DFT results

Crystal, Symmetry, System, measured, Theory, Remark, Result
pilsenite (Bi4Te3), -, -, -, r2SCAN+rVV10, -, theoretical band gap including spin-orbit coupling 0.00 eV
Mg3ZnSeTe3, Cm, -0.75% biaxial strain in the (100) plane, -, PET-OMAD-S (machine-learned potential), -, atomic volume 29.9 Å³ per atom
hexagonal holmium hydroxide, -, -, -, r2SCAN meta-GGA, -, mean onsite force constant of the holmium atoms 244 N/m; mean onsite force constant of the oxygen atoms 380 N/m; mean onsite force constant of the hydrogen atoms 286 N/m
CoGeS, P21/c, "(100) face, Ge termination above Co, from the bulk band edges", -, r2SCAN meta-GGA, -, surface electron affinity χ 4.15 eV
LaAuSn, P-6m2, -, -, r2SCAN meta-GGA, -, Fermi-level DOS including spin-orbit effects 0.73 per eV per atom
MgCr3VS8, R3m, "Ti_Cr defect, 1 in 6", -, r2SCAN meta-GGA, -, net magnetic moment of the simulation cell (spin only) 16 μ_B; largest on-site spin moment 2.970 μ_B
Nb2WMoSe8, P3m1, "Bi_Nb defect (site 1 of 2), 1 in 8", -, GFN1-xTB (tight binding), doubtful: it relaxed to a cell whose proportions differ from the given one's by over 8%, density of states within about 0.4 eV of the Fermi energy 0.503 states/eV per atom
Ru2GaSn, P4/mmm, -, -, r2SCAN meta-GGA, -, d_NN(Ru–Ga) 2.69 Å; d_NN(Ru–Sn) 2.69 Å
Be2AsP3, Imm2, -, -, r2SCAN meta-GGA, -, magnetization M 0.00 Bohr magnetons per atom
Ti3Cr2, R-3m, on the lattice of Ti3Mo2, -, HISS, -, wavenumber of the lowest-lying optical phonon at the Brillouin zone centre (negative if imaginary) -106.4 cm^-1
α-V3S, -, at 600 K, -, r2SCAN meta-GGA, -, size of cubic forces relative to harmonic forces in per cent for classical thermal motion 21; Γ_4ph as a percentage of Γ_total for heat-carrying phonons 6; percentage of lattice thermal conductivity from wave-like tunnelling 9
trirutile V2WO6, -, -, -, "HSE06 (on a learned potential's structures, which DFT didn't relax again where its forces were small, with any size correction from that potential's own relaxations, and in HSE06's lattice)", -, "E_m (H_i, 3D, HSE06) 1.211 eV"
post-perovskite magnesium metagermanate, Cmcm, "Cu_Ge defect, 1 in 6", "undoped MgGeO3 (Pbca): optical gap = 5.68 eV (polycrystal, 295 K, diffuse reflectance)", r2SCAN meta-GGA, -, theoretical largest eigenvalue gap in the neighborhood of the Fermi level 2.422 eV; theoretical HOMO-LUMO gap 0.000 eV
Y2Nb2C3, C2/m, -, -, r2SCAN meta-GGA, -, E_form -0.58 eV atom⁻¹
Cu2Cr3TaS8, Pm, -, -, r2SCAN meta-GGA, -, mean atoms-in-molecules (AIM) basin volume for Cu 13.6 Å^3; mean atoms-in-molecules (AIM) basin volume for Cr 9.4 Å^3; mean atoms-in-molecules (AIM) basin volume for Ta 12.1 Å^3; mean atoms-in-molecules (AIM) basin volume for S 22.9 Å^3
Cs3Ac2NpTe6, C2/m, -, -, r2SCAN+rVV10 shifted to the HSE06 gap, -, theoretical absorption onset energy minus bandgap 0.42 eV; energy at which direct absorption first reaches 10 per micrometre 3.38 eV; direct contribution to the absorption coefficient at 589 nm 0.00 per μm; ideal solar conversion efficiency of a 0.5 micron thick PV cell without phonon-assisted absorption 11.1 %
VIr8Ni2, C2/m, -, -, vdW-DF2, -, density of states within about 0.4 eV of the Fermi energy 1.008 states/eV per atom
La2W4SiGe3C2, I4mm, -, -, HSE06 hybrid DFT, -, atomic volume 16.7 Å³ per atom
Na2YAsO4, P2/m, -, -, r2SCAN meta-GGA, -, atomic volume 12.9 Å³ per atom
KLi2Tl3I6, C2/m, -, -, r2SCAN+rVV10, -, electric field gradient (EFG) V_zz at potassium nuclei 0.93 ×10²¹ V/m²; K-site field-gradient asymmetry parameter 0.80; K quadrupolar coupling constant C_Q (absolute value) 1.36 MHz; highest K NQR frequency 0.750 MHz; electric field gradient (EFG) V_zz at lithium nuclei -0.057 ×10²¹ V/m²; Li-site field-gradient asymmetry parameter 0.26
HfRuAl5, P4/mmm, -, -, r2SCAN meta-GGA, -, elastic modulus c11 235 GPa; elastic modulus c12 48.3 GPa; elastic modulus c13 81.1 GPa; elastic modulus c33 236 GPa; elastic modulus c44 81.3 GPa; elastic modulus c66 57.9 GPa
CaCo4Sn6, I-42m, -, -, r2SCAN meta-GGA, -, unscreened free-electron (Drude) plasma energy 2.50 eV; lowest bare plasma energy over all polarisations 1.97 eV; lowest plasmon energy ħω_pl 14.89 eV; solar energy absorption of an opaque layer 51 %; luminous transmittance of a 10 nm thick film 19 %; spectral width of the indefinite-permittivity range 0.00 eV
WCoPt2, I4/mmm, "(100) surface, 3.8 Å film", -, HSE03, -, magnetization M 0.48 Bohr magnetons per atom
PdTl2Cl6, Fm-3m, -, -, HSE06 hybrid DFT, -, wavenumber of the lowest-lying optical phonon at the Brillouin zone centre (negative if imaginary) 24.12 cm^-1
TiCu3Zn, Cmcm, -, -, r2SCAN meta-GGA, -, product λ⟨ω²⟩ of EPC constant and mean square phonon frequency 69.1 meV²; logarithmic average phonon frequency ω_log in r2SCAN 14.5 meV
Tl2InAlF6, R-3, -, -, HSE06 hybrid DFT, -, theoretical band gap E_g 3.61 eV
amorphous Hf0.8Er0.2O1.9 in contact with InP, -, -, -, r2SCAN with hybrid band edges, a learned potential made the glass; this method failed its lab check; 4f levels left out, electron barrier height 2.725 eV; hole barrier height 2.181 eV
ScHfSnC, P63mc, -, -, r2SCAN meta-GGA, -, volume-specific absorption cross-section σ_abs/V of a small sphere in H₂O (400–700 nm) 15 μm²/μm³; volume-specific absorption cross-section σ_abs/V of a small sphere in H₂O (700–1350 nm) 5.5 μm²/μm³
"bct In(101) on a cubic PbF2(111) substrate, coincidence cell 3", -, -, -, r2SCAN+rVV10, -, shortest interatomic distance across the interface 2.41 Å; interface dipole Δ 0.263 eV
Sr2Al2GeO7, P21, holes, -, r2SCAN+SOC, "The holes are so heavy that they may hop rather than move in bands, which the calculation assumes", "S (600 K, doping 1e+18 cm⁻³) 788 uV/K; S (600 K, doping 1e+19 cm⁻³) 590 uV/K; S (600 K, doping 1e+20 cm⁻³) 392 uV/K; S (600 K, doping 1e+21 cm⁻³) 194 uV/K"
LiNbO3-type magnesium metastannate, -, -, -, r2SCAN meta-GGA, -, phonon frequency ω of the mode with the highest Raman intensity 459 cm^-1; area % of the strongest Raman peak 27; differential Raman cross section per unit volume of the strongest line 44 ×10⁻⁹ per cm per sr; Raman efficiency summed over all modes 160 ×10⁻⁹ per cm per sr; average ion-clamped dielectric constant 3.74
La6Ge2C, P21/c, -, -, r2SCAN meta-GGA, -, plasma energy ħω_p 1.05 eV; rms band velocity at the Fermi level 1.65 ×10⁵ m/s; ρ_0λ product 82.6 ×10⁻¹⁶ Ω m²; minimum plasma frequency 0.93 eV; maximum plasma frequency 1.15 eV; electrical resistivity times electron mean free path (ρ·λ) for transport along the best axis 73.6 ×10⁻¹⁶ Ω m²